Calculated properties

| Compound | Symmetry | Case | Theory | Remark | Result | measured |
|---|---|---|---|---|---|---|
| copper gallium telluride | - | film, in (110) orientation,, ~8 Å thick, outermost Te replaced by S | GGA-PBEsol | - | average distance from each atom to its closest neighbor 2.410 Å; thickness between the outermost atoms 6.420 Å; distance from a substituent to the closest unsubstituted atom of the slab 2.208 Å | - |
| Nb3AuN | R-3m, No. 166 | - | TM | - | electronic DOS in a window of about ±0.4 eV centered on the Fermi energy 0.742 states/eV per atom | - |
| ruthenium aluminide (110)/strontium fluoride (110) | - | - | r2SCAN+rVV10 with HSE06 band edges | - | ΦBn 3.40 eV | - |
| vysotskite (palladium(II) sulfide) | - | - | MACE-MPA-0 (a learned potential that was trained on PBE), at its own relaxed structure and not DFT's | - | V/N 18.0 Å³/atom | volume 17.07 Å³/atom (diffraction) |
| ScP | Fm-3m | on the lattice of GaP | GAM | - | incompressibility 122 GPa | - |
| PdAuZn4 | C2/m, No. 12 | - | r²SCAN | - | orbital-resolved DOS at EF for Pd 4d (eV⁻¹ per Pd atom) 0.15; orbital-resolved DOS at EF for Au 5d (eV⁻¹ per Au atom) 0.054; orbital-resolved DOS at EF for Zn 3d (eV⁻¹ per Zn atom) 0.006 | - |
| Ag5BiS5 | C2/m, No. 12 | - | r²SCAN | - | elastic stiffness C11 56.5 GPa; elastic stiffness C12 27.9 GPa; elastic stiffness C13 34.6 GPa; elastic stiffness C22 137 GPa; elastic stiffness C23 37.0 GPa; elastic stiffness C33 87.2 GPa | - |
| ZnMnCr4Te8 | F-43m, No. 216 | - | r2SCAN+rVV10 | - | magnetic Curie temperature 234 K; mean-field ordering temperature 377 K; Weiss temperature 353 K; bandwidth of the spin-wave dispersion 97 meV; Dsw 82 meV Å²; exchange stiffness coefficient 1.5 pJ/m | - |
| AgAl3As2Se2 | P-4m2, No. 115 | - | r2SCAN+SOC | - | undoped conductivity σ along lattice vector a divided by scattering time τ at 900 K 0.00040 ×10¹⁸ per Ω m s; undoped electrical conductivity over relaxation time along the c axis at 900 K 0.00018 ×10¹⁸ per Ω m s | - |
| AgC2N2H4S | P-1 | - | r2SCAN and r2SCAN+rVV10 | - | highest LO frequency of the IR-active modes 3481 cm^-1 | - |
| La2Se3 | P-3m1 | - | HSE | - | computed VBM–CBM gap 2.52 eV | La2Se3 (I-43d): band gap 2.3 eV |
| MgZn2TeO6 | C2/c, No. 15 | absolute temperature 300 K | r²SCAN | - | single-grain lattice thermal conductivity κl (a axis, 100 nm grain) 4.2 W/m·K; κL ∥ b (within one 100 nm grain) 5.5 W/m·K; κL ∥ c (within one 100 nm grain) 7.0 W/m·K | - |
| Co4Zn(110) surface | I4/m, No. 87 | 11.8 Å thick film | r²SCAN | - | electronic DOS in a window of about ±0.2 eV centered on the Fermi energy 0.724 states/eV per atom; spin polarization around the Fermi energy -58.02 %; highest spin moment of any atom 2.067 μ_B | - |
| Hg11ZnS12 | P1, No. 1 | temperature: 600, bands: hse06, carriers: electrons, doping: 19 | strained cells' levels (r2SCAN, without spin-orbit coupling) | - | deformation potential Ξ of the conduction band 1.6 eV | - |
| GeSb4Te6S | P-3m1, No. 164 | - | r2SCAN+rVV10 | - | bulk/shear modulus ratio 1.53; longitudinal acoustic velocity 3.21 km s⁻¹; shear wave velocity 1.90 km s⁻¹; average elastic wave velocity vm 2.10 km s⁻¹; Debye temp. 201 K; minimum lattice thermal conductivity 0.40 W/m·K | - |
| hexaindium heptasulfide | P21/m, No. 11 | sulfur-site phosphorus (P(S)), reduced coordinates (0.24, 0.25, 0.23), position 2e | r2SCAN with HSE06 band edges | further charges may be stable | ZPL energy for electron capture by the 0 charge state 0.63 eV; dFC (electron capture, initial charge state 0) 0.27 eV; mean phonon energy Eph for capture of an electron by the 0 charge state 24 meV; lower bound on the HR factor for electron capture at charge 0 11.0; classical barrier for nonradiative electron capture in the 0 charge state 0.12 eV; Eem (radiative e⁻ capture, initial charge 0) 0.36 eV | - |
| C18H15CrNO3 | P-1, No. 2 | oxygen-site chlorine (Cl(O)), Wyckoff 2i, at 0.41 0.1 0.03 in direct coordinates | r2SCAN+rVV10 with HSE06 band edges | - | FWHM at 300 K of the luminescence from electron capture by a centre of charge +1 0.61 eV | - |
| 1T-Nb2CS2 | P-3m1, No. 164 | - | PBEsol+DMFT | - | largest paramagnetic-state d-shell local moment at long times 0.000 μ_B; instantaneous d-shell moment (maximum over sites) 1.661 μ_B; quasiparticle mass renormalisation 1.048 | - |
| Li2SbBS4 | Pmn21, No. 31 | - | r2SCAN shifted to the HSE06 gap | - | n(0) 2.71; optical dielectric constant 7.37; index of refraction n for 589 nm light 3.21; long-wavelength birefringence 0.717; refractive-index anisotropy at 589 nm 1.394; direct absorption onset at α = 1 μm⁻¹ 2.28 eV | - |
| C17H13ClFNO3 | P-1, No. 2 | - | r2SCAN+rVV10 | - | hole eff. mass (18° from a) 6.2 mₑ; hole effective mass at 18° from [011] 17 mₑ | - |
| SrN6 | P21/m, No. 11 | +1% axial strain in the [100] direction | HSE06+BSE | - | lowest direct exciton binding energy 2.512 eV; power reflection coefficient at 589 nm 8.436 %; index of refraction n for 589 nm light 1.819 | - |
| Ir | Fm-3m | O migration by the interstitial mechanism, fcc | r²SCAN | - | migration barrier for 3D diffusion 2.55 eV | - |
| indium antimonate(10-1) surface | P21/c, No. 14 | - | r²SCAN | - | surface energy 1.31 J m⁻² | - |
| C12H14I2N2O8 | P-1 | - | r2SCAN+rVV10 | - | distance between the nearest carbon and hydrogen atoms 1.08 Å; distance between the nearest carbon and nitrogen atoms 1.35 Å; distance between the nearest oxygen and iodine atoms 1.78 Å | - |
| HfSnO4 | I41md | - | r²SCAN | - | wavenumber ν̃ of the most intense IR line 375 cm^-1; intensity of the strongest IR band 1961 km/mol; total infrared intensity 6051 km/mol; highest LO frequency of the IR-active modes 733 cm^-1 | - |
| Sb2Te2S | R-3m | (0001) surface, ending in Te over Sb, from the bulk band edges | HSE | - | surface ionization potential 4.77 eV | - |
| Au4CuGa | Cmmm | - | r²SCAN | - | electronic DOS in a window of about ±0.2 eV centered on the Fermi energy 0.306 states/eV per atom; G_Hill 20.98 GPa; E_Hill 60.01 GPa; Poisson's ratio (Hill) 0.430; polycrystalline P-wave velocity 3.297 km s⁻¹; polycrystalline shear wave velocity 1.152 km s⁻¹ | - |
| SrAgAu | C2/m, No. 12 | - | r²SCAN | - | incompressibility 56 GPa | - |
| Sc2TiZnN | P4/mmm | - | TM | - | electronic DOS in a window of about ±0.4 eV centered on the Fermi energy 0.555 states/eV per atom | - |
| P213 RuGe(100) on Fmmm Cs2P3(001) | - | - | r2SCAN+rVV10 | - | work of separation 0.45 J m⁻²; shortest nearest-neighbor distance across the interface 3.68 Å; interfacial dipole shift 3.28 eV | - |
| Y6PdSe5 | C2/m | - | r²SCAN | - | maximum ρλ over the transport axes 60.5 ×10⁻¹⁶ Ω m² | - |
| ThCdNAs | R-3m, No. 166 | +0.75% axial strain in the [11-20] direction | GGA-PBEsol | - | E(ε) − E(0) 0.444 meV per atom; applied uniaxial stress (σ > 0 for tension) 0.940 GPa | - |